{"formula": "C-type GaP3O9", "sg": "Cc", "xc": "r²SCAN", "atomic volume [A^3/atom]": 11.8}
{"formula": "CdSc2S4", "sg": "Fd-3m", "xc": "revPBE+D3", "atomic volume [A^3/atom]": 21.6}
{"formula": "SrUO3", "sg": "Pnma", "xc": "r2SCAN+U", "atomic volume [A^3/atom]": 16.1}
{"formula": "Ag3Zn5", "sg": "Cmmm", "xc": "MACE-MPA-0 (machine-learned potential)", "remark": "doubtful: it relaxed to a cell whose proportions differ from the given one's by over 8%", "atomic volume [A^3/atom]": 15.8}
{"formula": "Zr4PdAg", "sg": "Cmmm", "xc": "rMS-RPBEl", "atomic volume [A^3/atom]": 20.7}
{"formula": "CoTi2Te5", "sg": "C2/m", "xc": "r2SCAN+rVV10", "atomic volume [A^3/atom]": 25.7}
{"formula": "NaGe3SbTe5", "sg": "R3m", "xc": "r2SCAN+rVV10", "atomic volume [A^3/atom]": 28.4}
{"formula": "C6H8I4Hg2N2", "sg": "P-1", "case": "external pressure of 4 GPa", "xc": "rVV10", "atomic volume [A^3/atom]": 14.7}
{"formula": "HfV2Ga4", "sg": "I4/mmm", "xc": "PBEsol", "atomic volume [A^3/atom]": 14.9}
{"formula": "SrSi7P10", "sg": "P1", "xc": "r²SCAN", "atomic volume [A^3/atom]": 20.3}
{"formula": "Sc3FeRu4", "sg": "P4/mmm", "xc": "r²SCAN", "atomic volume [A^3/atom]": 15.5}
{"formula": "SrAu2GeS2Se2", "sg": "P1", "xc": "SevenNet-0 (machine-learned potential)", "remark": "doubtful: it relaxed to a cell whose proportions differ from the given one's by over 8%", "atomic volume [A^3/atom]": 30.8}
{"formula": "NiRhGa2", "sg": "P4/mmm", "xc": "r²SCAN", "atomic volume [A^3/atom]": 12.9}
{"formula": "SrZnB2O5", "sg": "C2", "xc": "r²SCAN", "atomic volume [A^3/atom]": 11.8}
{"formula": "Ba2SiTe4", "sg": "P21/m", "xc": "r2SCAN+rVV10", "atomic volume [A^3/atom]": 37.1}
{"formula": "chalcopyrite ZnSnSb2", "case": "+1.5% strain applied along the [100] axis", "xc": "BEEF-vdW", "atomic volume [A^3/atom]": 33.7}
{"formula": "Mg2GeSe4", "sg": "Fd-3m", "case": "external pressure of 1.5 GPa", "xc": "BLYP", "atomic volume [A^3/atom]": 24.3}
{"formula": "Mn5TeCl9", "sg": "P21212", "xc": "r²SCAN", "atomic volume [A^3/atom]": 22.9}
{"formula": "Se", "sg": "Cmme", "xc": "r2SCAN+D3(BJ)", "atomic volume [A^3/atom]": 29.7, "expt.": "Se (P21/c): volume 30.28 Å³/atom (diffraction)"}
{"formula": "Li4Ba2Fe2Al2As5P", "sg": "Pmm2", "xc": "r²SCAN", "atomic volume [A^3/atom]": 20.2}
{"formula": "In2Ga3P5", "sg": "I-4m2", "xc": "PET-OMat-S (machine-learned potential)", "atomic volume [A^3/atom]": 23.0}
{"formula": "TiPd5Zn", "sg": "P4/mmm", "xc": "LDA", "atomic volume [A^3/atom]": 14.8}
{"formula": "ErCrCoSi2", "sg": "Cmme", "xc": "r²SCAN", "atomic volume [A^3/atom]": 15.5}
{"formula": "TaCoNiGa", "sg": "F-43m", "xc": "r²SCAN", "atomic volume [A^3/atom]": 13.1}
{"formula": "MgPt2In", "sg": "P4/mmm", "xc": "MACE-MPA-0 (machine-learned potential)", "atomic volume [A^3/atom]": 16.9}
{"formula": "NbTa3", "sg": "P42/mmc", "xc": "PBEsol", "atomic volume [A^3/atom]": 18.1}
{"formula": "KTlAu2Te2", "sg": "C2/m", "xc": "PET-MAD-S 1.6 (machine-learned potential)", "atomic volume [A^3/atom]": 30.9}
{"formula": "SrRuTeO6", "sg": "P312", "case": "-2.4% strain applied along the [0001] axis", "xc": "MACE-MPA-0+D3(BJ) (machine-learned potential)", "atomic volume [A^3/atom]": 14.2}
{"formula": "Al7InP8", "sg": "P-3m1", "xc": "PBEsol", "atomic volume [A^3/atom]": 16.5}
{"formula": "C5H6NO7V3", "sg": "P21", "xc": "r2SCAN+rVV10", "atomic volume [A^3/atom]": 11.0, "expt.": "volume 11.53 Å³/atom (296 K, diffraction)"}
{"formula": "Ca8Pd3Pt2", "sg": "Cmmm", "xc": "r²SCAN", "atomic volume [A^3/atom]": 26.1}
{"formula": "Hg4SnSe5", "sg": "R-3m", "xc": "MACE-MPA-0 (machine-learned potential)", "atomic volume [A^3/atom]": 25.1}